Calculated properties

formula  symmetry  system  functional  result  expt.
rhombohedral magnesium carbodiimide  R-3m  +2.4% biaxial strain in the (0001) plane  BLYP  volume per atom 11.9 Å3/atom  -
cubic beryllium dichloride  Pa-3  -  r²SCAN0  total magnetic moment per atom 0.00 μB per atom  -
rhombohedral dibismuth tritelluride  R-3m  two-dimensional crystal, 2 layers  PBE+D3(BJ)  energy of cleavage 0.46 J/m²  -
monoclinic VTi2NaO6  C2/m  element: Na  r²SCAN+U  average Na binding energy 2.29 eV/atom; average voltage for full Na extraction 2.29 V; (V_filled − V_empty)/V_empty for Na insertion 2.1 %; energy above the convex hull of competing phases for the host emptied of all sodium 32 meV atom⁻¹; maximum strain on full Na extraction 2.0 %  -
hexagonal MoSi2N4  P6_3/mmc  -  r²SCAN+rVV10  total magnetic moment per atom 0.00 μB per atom  -
hexagonal beryllium aluminium oxide  P6_3mc  -  hybrid DFT (HSE06)  calculated smallest direct gap 8.62 eV; crystallographic density Dx 3.73 g/cm³; decomposition energy (negative if stable) 32 meV atom⁻¹  BeAl2O4 (Pnma): band gap = 9.0 eV (single crystal, 300 K, estimate from VUV reflection and luminescence excitation spectra); BeAl2O4 (orthorhombic, Pnma): density = 3.65 g/cm³ (298 K)
MgCdSe2  R3m  -  DFT (PBE)  volume per atom 28.3 Å3/atom  -
monoclinic SnPb2IF5  Cm  -  DFT (r2SCAN)  volume per atom 20.1 Å3/atom  -
orthorhombic lithium metaniobate  Pnma  -  hybrid DFT (HSE06)  high-frequency dielectric constant 5.22; lowest zone-center optical phonon frequency -178 cm-1; maximum zone-center phonon frequency with LO-TO splitting 910 cm-1  LiNbO3 (R3c): electronic permittivity = 4.5 (single crystal, at 1060 nm, square of refractive index at 1.06 um)
Y3H4O2  I4/mmm  -  DFT (PBE)  crystallographic density Dx 4.33 g/cm³; decomposition energy (negative if stable) 66 meV atom⁻¹; energy of cohesion 4.79 eV/atom; electronic density of states at the Fermi level N(EF) 0.30 per eV per atom  -
wurtzite GaP  P63mc  -  DFT (PBEsol)  cell length a 3.831 angstrom; unit-cell edge length c 6.316 angstrom  GaP (P63mc): a = 3.842, c = 6.335 Å (nanostructure, synchrotron X-ray diffraction)
tetragonal Pd2CaP2  I4/mmm  -  DFT (LDA)  ΔHf -0.94 eV/atom  -